| Formula | Symmetry | Functional | Result | measured |
|---|---|---|---|---|
| tetragonal Sr2PdAl7 | #115 | r²SCAN | modulus of rigidity 31.2 GPa; Young's modulus 80.6 GPa; Poisson's ratio 0.29; crystal density 3.64 g/cc; modulus of hydrostatic compression 63.7 GPa; elastic anisotropy index Aᵁ 0.06 | - |
| tetragonal Ir4CuGa3 | #139 | r²SCAN | modulus of rigidity 102 GPa; Young's modulus 269 GPa | - |
| rhombohedral MgCdPo2 | #160 | r2SCAN+rVV10 | modulus of rigidity 11 GPa; Young's modulus 30 GPa | - |
| monoclinic CoNiSn6 | #12 | r²SCAN | modulus of rigidity 40.6 GPa; Young's modulus 104 GPa; Poisson's ratio 0.28; crystal density 7.81 g/cc; modulus of hydrostatic compression 79.2 GPa; elastic anisotropy index Aᵁ 0.31 | - |
| trigonal RbScCr2O8 | #164 | r²SCAN | modulus of rigidity 20.9 GPa; Young's modulus 51.9 GPa; Poisson's ratio 0.24; crystal density 2.93 g/cc; modulus of hydrostatic compression 28.2 GPa; elastic anisotropy index Aᵁ 1.2 | - |
| Sc2TiN3 | I4/mmm | r²SCAN | modulus of rigidity 184 GPa; Young's modulus 437 GPa | - |
| Cs2RbLuF6 | Fm-3m | r²SCAN | modulus of rigidity 13.0 GPa; Young's modulus 34.4 GPa; Poisson's ratio 0.33; crystal density 4.84 g/cc; modulus of hydrostatic compression 33.4 GPa; elastic anisotropy index Aᵁ 3.5 | - |
| rhombohedral ferric fluoride | #167 | r²SCAN | modulus of rigidity 37 GPa; Young's modulus 73 GPa | - |
| monoclinic La3Fe2In3 | #12 | r²SCAN | modulus of rigidity 24.3 GPa; Young's modulus 63.2 GPa; Poisson's ratio 0.30; crystal density 6.99 g/cc; modulus of hydrostatic compression 50.2 GPa; elastic anisotropy index Aᵁ 2.3 | - |
| Ba4Ag2Zn | I4/mmm | r²SCAN | modulus of rigidity 10.2 GPa; Young's modulus 26.2 GPa; Poisson's ratio 0.28; crystal density 5.10 g/cc; modulus of hydrostatic compression 20.1 GPa; elastic anisotropy index Aᵁ 0.13 | - |
| orthorhombic Li2SrBr4 | #62 | r2SCAN+rVV10 | modulus of rigidity 15 GPa; Young's modulus 38 GPa | - |
| orthorhombic Lu2Au | #62 | r²SCAN | modulus of rigidity 33.5 GPa; Young's modulus 88.3 GPa; Poisson's ratio 0.32; crystal density 12.5 g/cc; modulus of hydrostatic compression 79.3 GPa; elastic anisotropy index Aᵁ 0.49 | - |
| SrGe2 | P-3m1 | r²SCAN | modulus of rigidity 33 GPa; Young's modulus 81 GPa | - |
| cubic Ca6Sb2ON | #225 | r²SCAN | modulus of rigidity 47.0 GPa; Young's modulus 113 GPa; Poisson's ratio 0.20; crystal density 3.83 g/cc; modulus of hydrostatic compression 62.6 GPa; elastic anisotropy index Aᵁ 0.10 | - |
| α-gallium sesquioxide | #167 | r²SCAN | modulus of rigidity 104 GPa; Young's modulus 271 GPa; Poisson's ratio 0.31; crystal density 6.46 g/cc; modulus of hydrostatic compression 234 GPa; elastic anisotropy index Aᵁ 0.32 | density = 6.4666 g/cm³ (α, corundum), bulk modulus = 220 GPa (powder, synchrotron X-ray diffraction in a diamond-anvil cell); Ga2O3 (R-3c): Young's modulus = 283.4 GPa (film, (0001) face, nanoindentation); Ga2O3 (β, C2/m): shear modulus = 88 GPa (Voigt average from measured single-crystal stiffnesses), Poisson's ratio = 0.295 (Voigt average from measured single-crystal stiffnesses) |
| monoclinic LaPdAu11 | #12 | r²SCAN | modulus of rigidity 24.6 GPa; Young's modulus 69.4 GPa; Poisson's ratio 0.41; crystal density 16.1 g/cc; modulus of hydrostatic compression 129 GPa; elastic anisotropy index Aᵁ 0.74 | - |
| A15 V3Si | Pm-3n | r²SCAN | modulus of rigidity 86 GPa | - |
| hexagonal TmNiP | #194 | r²SCAN | modulus of rigidity 71.1 GPa; Young's modulus 182 GPa; Poisson's ratio 0.28; crystal density 8.88 g/cc; modulus of hydrostatic compression 134 GPa; elastic anisotropy index Aᵁ 0.25 | - |
| hexagonal Ti3MnB8 | #191 | r²SCAN | modulus of rigidity 239.7 GPa; Young's modulus 544 GPa | - |
| cubic Ni2TaAl | #225 | r²SCAN | modulus of rigidity 66.7 GPa; Young's modulus 181 GPa; Poisson's ratio 0.36; crystal density 10.3 g/cc; modulus of hydrostatic compression 211 GPa; elastic anisotropy index Aᵁ 1.5 | - |
| hexagonal SrAl2As2 | #194 | r²SCAN | modulus of rigidity 43 GPa; Young's modulus 104 GPa | - |
| BaPd4Si4 | I4/m | r²SCAN | modulus of rigidity 41.3 GPa; Young's modulus 111 GPa; Poisson's ratio 0.34; crystal density 6.81 g/cc; modulus of hydrostatic compression 115 GPa; elastic anisotropy index Aᵁ 1.6 | - |
| SrIn2Se2S2 | Cccm | r2SCAN+rVV10 | modulus of rigidity 21.3 GPa; Young's modulus 53.6 GPa; Poisson's ratio 0.26; crystal density 4.69 g/cc; modulus of hydrostatic compression 35.3 GPa; elastic anisotropy index Aᵁ 0.49 | - |
| tetragonal Sr2Au4ZnGa3 | #115 | r²SCAN | modulus of rigidity 19.8 GPa; Young's modulus 54.7 GPa; Poisson's ratio 0.38; crystal density 9.63 g/cc; modulus of hydrostatic compression 77.4 GPa; elastic anisotropy index Aᵁ 1.4 | - |